## AuCuAl4 [No. 67], cadmium substituting for aluminum (Cd(Al)) (next to 11 Al and 4 Cu), 12.5% Cd doping
PBEsol results
unit-cell parameter a: 5.182 Å
lattice parameter b: 8.713 Å
cell parameter along the c axis: 8.710 Å
average bond length at the dopant site (15 nearest neighbors): 3.003 Å
change in cell volume per atom: 2.774 %

## CuNi2O4 [No. 227]
PBEsol results
unit-cell parameter a: 8.081 Å

## AlB2-type YB2 [P6/mmm], at 3 GPa
PBEsol results
unit-cell parameter a: 3.256 Å
cell parameter along the c axis: 3.800 Å
crystal density: 5.260 g/cm³
mean nearest-neighbour distance: 2.144 Å
minimum distance from B to its nearest neighbors: 1.880 Å
longest B bond length in the first coordination shell: 1.880 Å
experiment: YB2 (AlB2 type, P6/mmm) at ambient pressure: a = 3.3 Å, density 5.07 g/cm³ (X-ray density)

## Ti3CrN4 [No. 123], chlorine substituting for nitrogen (Cl(N)) (next to 6 Ti), 1 out of 16
r2SCAN results
unit-cell parameter a: 3.032 Å
cell parameter along the c axis: 8.533 Å
average bond length at the dopant site (6 nearest neighbors): 2.390 Å
change in cell volume per atom: 4.296 %

## Ta2Mo3 [R-3m]
PBEsol results
unit-cell parameter a: 4.488 Å
cell parameter along the c axis: 13.89 Å
crystal density: 13.35 g/cm³
mean nearest-neighbour distance: 2.724 Å

## beta-magnesium silicide, +1% [111] uniaxial strain
PBEsol results
unit-cell parameter a: 6.338 Å
crystal density: 2.001 g/cm³
mean nearest-neighbour distance: 2.738 Å
minimum distance from Mg to its nearest neighbors: 2.738 Å
longest Mg bond length in the first coordination shell: 2.762 Å
avg. transverse strain εT: -0.175 %
experiment: unstrained Mg2Si (Fm-3m): density 2 g/cm³ (293 K, approximate value); unstrained Mg2Si (β, cubic, Fm-3m): a = 6.351 Å (precipitate phase in Al-Mg-Si alloys)

## half-Heusler ScPdSb [F-43m]
PBEsol results
unit-cell parameter a: 6.294 Å
crystal density: 7.277 g/cm³
mean nearest-neighbour distance: 2.725 Å
average distance d_avg from Pd to the 8 nearest atoms: 2.725 Å

## fluorite cadmium(II) fluoride [No. 225]
PBEsol results
unit-cell parameter a: 5.396 Å
crystal density: 6.358 g/cm³
mean nearest-neighbour distance: 2.337 Å
minimum distance from Cd to its nearest neighbors: 2.337 Å
longest Cd bond length in the first coordination shell: 2.337 Å
experiment: a = 5.39 Å (cF12), density 6.382 g/cm³ (293 K, given as specific gravity)

## MgSc2Se4 [I41/amd]
PBEsol results
unit-cell parameter a: 7.853 Å
cell parameter along the c axis: 11.08 Å

## B2 ruthenium aluminide [No. 221], -0.75% equibiaxial strain in (111)
PBEsol results
unit-cell parameter a: 2.966 Å
crystal density: 8.152 g/cm³
mean nearest-neighbour distance: 2.561 Å
minimum distance from Al to its nearest neighbors: 2.561 Å
longest Al bond length in the first coordination shell: 2.590 Å
(111) out-of-plane strain: 0.500 %
experiment: unstrained RuAl (Pm-3m): a = 2.992 Å (quoted from Fleischer et al.); unstrained RuAl (B2, Pm-3m): density 7.95 g/cm³

## hexagonal pentatantalum trisilicide [No. 193]
PBEsol results
unit-cell parameter a: 7.463 Å
cell parameter along the c axis: 5.220 Å
experiment: a = 7.474, c = 5.225 Å (hexagonal)

## BaMg2Sb2 [No. 164]
PBEsol results
unit-cell parameter a: 4.762 Å
cell parameter along the c axis: 8.058 Å
crystal density: 4.506 g/cm³
mean nearest-neighbour distance: 3.008 Å
experiment: a = 4.77, c = 8.1 Å (diffraction), density 4.47 g/cm³ (Al2CaSi2 type, X-ray density)

## MgAgAs-type ScAuSn, 1 GPa
PBEsol results
unit-cell parameter a: 6.400 Å
crystal density: 9.138 g/cm³
mean nearest-neighbour distance: 2.771 Å
minimum distance from Au to its nearest neighbors: 2.771 Å
longest Au bond length in the first coordination shell: 2.771 Å
ΔV/V0: -0.937 %
experiment: ScAuSn (MgAgAs type, F-43m) at ambient pressure: a = 6.422 Å (X-ray powder diffraction)

## beta-cobalt aluminide, 12 GPa
PBEsol results
unit-cell parameter a: 2.771 Å
crystal density: 6.708 g/cm³
mean nearest-neighbour distance: 2.399 Å
minimum distance from Al to its nearest neighbors: 2.399 Å
longest Al bond length in the first coordination shell: 2.399 Å
ΔV/V0: -5.341 %
experiment: CoAl (Pm-3m) at ambient pressure: density 6.1 g/cm³; CoAl (β, B2, CsCl type, Pm-3m) at ambient pressure: a = 2.88 Å (phase in Co-Al-W alloys)

## tetragonal strontium tungstate
PBEsol results
unit-cell parameter a: 5.419 Å
cell parameter along the c axis: 11.84 Å
crystal density: 6.408 g/cm³
mean nearest-neighbour distance: 1.925 Å
experiment: a = 5.4 Å (tetragonal), density 6.354 g/cm³ (scheelite)

## tetragonal lead titanium oxide, +1.5% [110] uniaxial strain
PBE results
unit-cell parameter a: 3.873 Å
cell parameter along the c axis: 4.677 Å
crystal density: 7.174 g/cm³
mean nearest-neighbour distance: 1.996 Å
minimum distance from Ti to its nearest neighbors: 1.745 Å
longest Ti bond length in the first coordination shell: 1.745 Å
experiment: unstrained PbTiO3 (P4mm): density 7.9 g/cm³ (single crystal); unstrained PbTiO3 (P4mm): a = 3.899, c = 4.15 Å (298 K, diffraction)